Computed values

Tl2BaTe2 [No. 166], temperature: 300 | Boltzmann equation in PET-MAD, on a structure that the potential relaxed and DFT didn't | share of the lattice thermal conductivity that is tunnelling between modes at 300 K by the Boltzmann equation in a learned potential: 14.00 % | share of the heat-carrying phonons' scattering that is by four-phonon collisions at 300 K by the Boltzmann equation in a learned potential: 13.0 % | free path beyond which half of the heat is carried at 300 K by the Boltzmann equation in a learned potential: 5.8 nm | lattice thermal conductivity along a at 300 K by the Boltzmann equation in a learned potential: 0.67 W/(m K) | lattice thermal conductivity along b at 300 K by the Boltzmann equation in a learned potential: 0.67 W/(m K) | lattice thermal conductivity along c at 300 K by the Boltzmann equation in a learned potential: 0.53 W/(m K)
osmium disulfide (OsS2) [No. 205], temperature: 300 | Boltzmann equation in PET-MAD, on a structure that the potential relaxed and DFT didn't | share of the lattice thermal conductivity that is tunnelling between modes at 300 K by the Boltzmann equation in a learned potential: 0.71 % | share of the heat-carrying phonons' scattering that is by four-phonon collisions at 300 K by the Boltzmann equation in a learned potential: 7.6 % | free path beyond which half of the heat is carried at 300 K by the Boltzmann equation in a learned potential: 94.4 nm | lattice thermal conductivity along a at 300 K by the Boltzmann equation in a learned potential: 30.80 W/(m K) | lattice thermal conductivity along b at 300 K by the Boltzmann equation in a learned potential: 30.80 W/(m K) | lattice thermal conductivity along c at 300 K by the Boltzmann equation in a learned potential: 30.80 W/(m K)
two-layer pseudowollastonite (calcium metasilicate), temperature: 300 | Boltzmann equation in PET-MAD, on a structure that the potential relaxed and DFT didn't | share of the lattice thermal conductivity that is tunnelling between modes at 300 K by the Boltzmann equation in a learned potential: 46.79 % | share of the heat-carrying phonons' scattering that is by four-phonon collisions at 300 K by the Boltzmann equation in a learned potential: 12.4 % | free path beyond which half of the heat is carried at 300 K by the Boltzmann equation in a learned potential: 6.6 nm | lattice thermal conductivity along a at 300 K by the Boltzmann equation in a learned potential: 1.50 W/(m K) | lattice thermal conductivity along b at 300 K by the Boltzmann equation in a learned potential: 1.40 W/(m K) | lattice thermal conductivity along c at 300 K by the Boltzmann equation in a learned potential: 1.66 W/(m K); vs lab value: CaSiO3 (wollastonite, P-1): thermal conductivity 2.5 W/(m K), thermal conductivity 4.03 W/(m K) (polycrystal, 298 K)
tin dioxide (SnO2) [No. 12], temperature: 300 | Boltzmann equation in PET-MAD, on a structure that the potential relaxed and DFT didn't | share of the lattice thermal conductivity that is tunnelling between modes at 300 K by the Boltzmann equation in a learned potential: 1.00 % | share of the heat-carrying phonons' scattering that is by four-phonon collisions at 300 K by the Boltzmann equation in a learned potential: 5.0 % | free path beyond which half of the heat is carried at 300 K by the Boltzmann equation in a learned potential: 73.4 nm | lattice thermal conductivity along a at 300 K by the Boltzmann equation in a learned potential: 16.04 W/(m K) | lattice thermal conductivity along b at 300 K by the Boltzmann equation in a learned potential: 41.51 W/(m K) | lattice thermal conductivity along c at 300 K by the Boltzmann equation in a learned potential: 17.71 W/(m K); vs lab value: SnO2 (P42/mnm): thermal conductivity 98 W/(m K) (along c, 300 K); SnO2 (rutile, P42/mnm): thermal conductivity 55 W/(m K) (in the basal plane)
Zn4SbPI2 [No. 121], temperature: 300 | Boltzmann equation in PET-MAD, on a structure that the potential relaxed and DFT didn't | share of the lattice thermal conductivity that is tunnelling between modes at 300 K by the Boltzmann equation in a learned potential: 9.35 % | share of the heat-carrying phonons' scattering that is by four-phonon collisions at 300 K by the Boltzmann equation in a learned potential: 16.1 % | free path beyond which half of the heat is carried at 300 K by the Boltzmann equation in a learned potential: 16.4 nm | lattice thermal conductivity along a at 300 K by the Boltzmann equation in a learned potential: 1.74 W/(m K) | lattice thermal conductivity along b at 300 K by the Boltzmann equation in a learned potential: 1.74 W/(m K) | lattice thermal conductivity along c at 300 K by the Boltzmann equation in a learned potential: 1.01 W/(m K)
PdSnS [P213], temperature: 300 | Boltzmann equation in PET-MAD, on a structure that the potential relaxed and DFT didn't | share of the lattice thermal conductivity that is tunnelling between modes at 300 K by the Boltzmann equation in a learned potential: 0.78 % | share of the heat-carrying phonons' scattering that is by four-phonon collisions at 300 K by the Boltzmann equation in a learned potential: 5.3 % | free path beyond which half of the heat is carried at 300 K by the Boltzmann equation in a learned potential: 151.7 nm | lattice thermal conductivity along a at 300 K by the Boltzmann equation in a learned potential: 12.61 W/(m K) | lattice thermal conductivity along b at 300 K by the Boltzmann equation in a learned potential: 12.61 W/(m K) | lattice thermal conductivity along c at 300 K by the Boltzmann equation in a learned potential: 12.61 W/(m K)
LaYV2O8 [No. 119], temperature: 300 | Boltzmann equation in PET-MAD, on a structure that the potential relaxed and DFT didn't | share of the lattice thermal conductivity that is tunnelling between modes at 300 K by the Boltzmann equation in a learned potential: 8.13 % | share of the heat-carrying phonons' scattering that is by four-phonon collisions at 300 K by the Boltzmann equation in a learned potential: 13.1 % | free path beyond which half of the heat is carried at 300 K by the Boltzmann equation in a learned potential: 22.9 nm | lattice thermal conductivity along a at 300 K by the Boltzmann equation in a learned potential: 4.16 W/(m K) | lattice thermal conductivity along b at 300 K by the Boltzmann equation in a learned potential: 4.16 W/(m K) | lattice thermal conductivity along c at 300 K by the Boltzmann equation in a learned potential: 6.30 W/(m K)
CuScGa2O2N2 [P-3m1], temperature: 300 | Boltzmann equation in PET-MAD, on a structure that the potential relaxed and DFT didn't | share of the lattice thermal conductivity that is tunnelling between modes at 300 K by the Boltzmann equation in a learned potential: 0.74 % | share of the heat-carrying phonons' scattering that is by four-phonon collisions at 300 K by the Boltzmann equation in a learned potential: 4.2 % | free path beyond which half of the heat is carried at 300 K by the Boltzmann equation in a learned potential: 166.3 nm | lattice thermal conductivity along a at 300 K by the Boltzmann equation in a learned potential: 42.16 W/(m K) | lattice thermal conductivity along b at 300 K by the Boltzmann equation in a learned potential: 42.16 W/(m K) | lattice thermal conductivity along c at 300 K by the Boltzmann equation in a learned potential: 28.18 W/(m K)
ordered Mg0.25Cd0.75S [No. 215], temperature: 300 | Boltzmann equation in PET-MAD, on a structure that the potential relaxed and DFT didn't | share of the lattice thermal conductivity that is tunnelling between modes at 300 K by the Boltzmann equation in a learned potential: 2.68 % | share of the heat-carrying phonons' scattering that is by four-phonon collisions at 300 K by the Boltzmann equation in a learned potential: 21.2 % | free path beyond which half of the heat is carried at 300 K by the Boltzmann equation in a learned potential: 143.9 nm | lattice thermal conductivity along a at 300 K by the Boltzmann equation in a learned potential: 8.71 W/(m K) | lattice thermal conductivity along b at 300 K by the Boltzmann equation in a learned potential: 8.71 W/(m K) | lattice thermal conductivity along c at 300 K by the Boltzmann equation in a learned potential: 8.71 W/(m K)